First-principles data

BaAuAs (P63/mmc, hexagonal) | PET-OMAD-S (machine-learned potential) | lowest ω_opt(Γ) (< 0 if imaginary) 50.31 cm^-1 | coefficient of linear expansion at 300 K averaged over the three principal axes 15.54 ppm/K | basal-plane linear expansion coefficient α_⊥ at 300 K 10.37 ppm/K | c-axis coefficient of thermal expansion (CTE) at 300 K 25.88 ppm/K | Grüneisen parameter at 300 K 1.665 | heat capacity at constant pressure (300 K) 74.97 J/(mol K)
Bi2TeO6 (P21/c, monoclinic) | a learned potential, harmonic, at constant volume, on a structure that the potential relaxed and DFT didn't | constant-volume heat capacity C_V at 298 K (MLIP, harmonic approximation) 175.5 J/(mol K)
FrRb2GeF7 (P4/mbm, tetragonal), element: Rb | r2SCAN, harmonic, at constant volume | harmonic heat capacity C_V at 298 K (r2SCAN) 239 J/(mol K)
RbTiF5 (P63/m, hexagonal), element: Ti | r2SCAN+U, harmonic | first phononic bandgap edge ratio f_upper/f_lower from r2SCAN+U (1 when there is no gap) 1.37 | r2SCAN+U ZPE 48.8 meV/atom | vibrational entropy at 298 K (r2SCAN+U) 223.3 J/(mol K) | harmonic isochoric heat capacity at 298 K from r2SCAN with a Hubbard U correction 146.3 J/(mol K) | average vibrational frequency of Ti atoms (r2SCAN+U) 368 cm^-1 | 1D u_rms(Ti) at 298 K (r2SCAN+U) 0.162 Å
half-Heusler TiNiSn | PBEsol | coefficient of linear expansion at 300 K averaged over the three principal axes 8.473 ppm/K | Grüneisen parameter at 300 K 1.554 | heat capacity at constant pressure (300 K) 69.81 J/(mol K) | absolute entropy at 298.15 K 86.19 J/(mol K) [measured: linear thermal expansion coefficient = 10.3 10⁻⁶/K (cubic half-Heusler, 295 K, temperature-dependent powder X-ray diffraction)]
NaBe4P3 (Cmcm), element: Na | a learned potential, harmonic, at constant volume, on a structure that the potential relaxed and DFT didn't | constant-volume heat capacity C_V at 298 K (MLIP, harmonic approximation) 154.4 J/(mol K)
TiO (P63/mmc) | PET-OMAD-S (machine-learned potential) | absolute entropy at 298.15 K 32.48 J/(mol K) [measured: TiO (α): standard entropy = 35 J/(mol K) (298 K)]
Al4AsP3 (P-43m, cubic) | PBEsol | coefficient of linear expansion at 300 K averaged over the three principal axes 3.141 ppm/K | Grüneisen parameter at 300 K 0.473 | heat capacity at constant pressure (300 K) 168.40 J/(mol K) | absolute entropy at 298.15 K 182.56 J/(mol K) | optical anisotropy Δn (n_e − n_o) 0.000
Ru2TaGe (C2/m, monoclinic) | a learned potential, harmonic, on a structure that the potential relaxed and DFT didn't | upper-to-lower edge frequency ratio of the lowest phonon band gap (machine-learning potential, 1 if no gap) 1.02 | MLIP zero-point energy E_ZPE 30.7 meV/atom | vibrational entropy at 298 K from a machine-learning potential 132.8 J/(mol K)
Sr2RhO4 (Cmce), double counting: following, kelvin: 600 | PBEsol+DMFT at 600 K | percentage of magnetic-ion-derived states at the poorer edge of the DMFT gap E_g, reported as 0 if E_g is zero or set by a wide band 0.0 % | electronic heat capacity coefficient by DMFT 21.0 mJ/(mol K²) [measured: Sr2RhO4 (I41/acd): Sommerfeld coefficient = 17.71 mJ/(mol K²) (from 1.5 to 7 K, from the heat capacity, on a single crystal)]
inverse perovskite Sr3SbN, element: Sr | r2SCAN, harmonic | upper-to-lower edge frequency ratio of the lowest phonon band gap (r2SCAN, 1 if no gap) 1.11 | r2SCAN-calculated energy of zero-point motion 27.7 meV/atom | lattice vibrational entropy (r2SCAN, T = 298 K) 195.5 J/(mol K) | harmonic heat capacity C_V at 298 K (r2SCAN) 117.5 J/(mol K) | r2SCAN Sr-projected mean phonon frequency ⟨ω⟩ 109 cm^-1 | square root of the one-axis MSD of strontium atoms at 298 K calculated with the r²SCAN functional 0.115 Å
CsHoCdTe3 (Cmcm, orthorhombic), element: Cs | PBEsol, harmonic, at constant volume | vibrational heat capacity at 298 K from PBEsol harmonic phonon calculations 147.0 J/(mol K)
Ca3Au3PbAs2 (P-62m, hexagonal) | PBEsol, quasi-harmonic to first order, at constant pressure | isobaric heat capacity C_p at 300 K (PBEsol) 225.9 J/(mol K)
CsCl-type TaMo | PBEsol | coefficient of linear expansion at 300 K averaged over the three principal axes 5.596 ppm/K | Grüneisen parameter at 300 K 1.715 | heat capacity at constant pressure (300 K) 48.26 J/(mol K) | absolute entropy at 298.15 K 64.24 J/(mol K)
Sc4Ru7Ge6 (Im-3m) | PET-OMAD, quasi-harmonic to first order, at constant pressure, on a structure that the potential relaxed and DFT didn't | MLIP-predicted specific heat at constant pressure at 300 K 403 J/(mol K)
ScCu2Si2 (I4/mmm, tetragonal) | PBEsol | lowest ω_opt(Γ) (< 0 if imaginary) 139.7 cm^-1 | coefficient of linear expansion at 300 K averaged over the three principal axes 11.25 ppm/K | Grüneisen parameter at 300 K 1.730 | heat capacity at constant pressure (300 K) 113.15 J/(mol K) | absolute entropy at 298.15 K 132.40 J/(mol K)
rhombohedral BaTiO3 (R3m, rhombohedral) | PBEsol, harmonic, at constant volume | vibrational heat capacity at 298 K from PBEsol harmonic phonon calculations 101.0 J/(mol K) [measured: BaTiO3 (P4mm): heat capacity = 100 J/(mol K)]
LaIrGe (I41md, tetragonal), element: Ge | r2SCAN, harmonic | upper-to-lower edge frequency ratio of the lowest phonon band gap (r2SCAN, 1 if no gap) 1.4 | r2SCAN-calculated energy of zero-point motion 22.6 meV/atom | lattice vibrational entropy (r2SCAN, T = 298 K) 126.6 J/(mol K) | r2SCAN Ge-projected mean phonon frequency ⟨ω⟩ 179 cm^-1 | Ge-sublattice mean force constant at the r2SCAN level 155 N/m | square root of the one-axis MSD of germanium atoms at 0 K calculated with the r²SCAN functional 0.0406 Å
KNa3Ca4B4O12 (R3, rhombohedral) | a learned potential, harmonic, at constant volume, on a structure that the potential relaxed and DFT didn't | constant-volume heat capacity C_V at 298 K (MLIP, harmonic approximation) 415 J/(mol K)
CdAlGaS4 (I-4, tetragonal) | PBEsol | orientationally averaged electronic relative permittivity ε_r,∞ 5.732 | coefficient of linear expansion at 300 K averaged over the three principal axes 7.487 ppm/K | Grüneisen parameter at 300 K 0.562 | heat capacity at constant pressure (300 K) 154.63 J/(mol K) | absolute entropy at 298.15 K 201.95 J/(mol K) | direction-averaged n(0) 2.394
LaNiBe12 (Fm-3c) | PBEsol, harmonic | upper bound over lower bound of the lowest phononic bandgap from DFT-PBEsol (taken as 1 without a gap) 1.4 | E_ZPE from PBEsol phonons 77.8 meV/atom | vibrational entropy at 298 K (PBEsol) 189 J/(mol K) | vibrational heat capacity at 298 K from PBEsol harmonic phonon calculations 248 J/(mol K)
MoNi3Al4 (Im-3m, cubic) | a learned potential, quasi-harmonic to first order, at constant pressure, on a structure that the potential relaxed and DFT didn't | MLIP-predicted specific heat at constant pressure at 300 K 180.8 J/(mol K)
rocksalt KBr | PBEsol (remark: doubtful) | Grüneisen parameter at 300 K 1.598 | heat capacity at constant pressure (300 K) 51.84 J/(mol K) [measured: Grüneisen parameter = 1.49 (283 K), heat capacity = 52.3 J/(mol K) (298 K)]
CaN8 (Im-3m, cubic) | r2SCAN, harmonic | upper-to-lower edge frequency ratio of the lowest phonon band gap (r2SCAN, 1 if no gap) 1.1 | r2SCAN-calculated energy of zero-point motion 91.3 meV/atom | lattice vibrational entropy (r2SCAN, T = 298 K) 217.8 J/(mol K)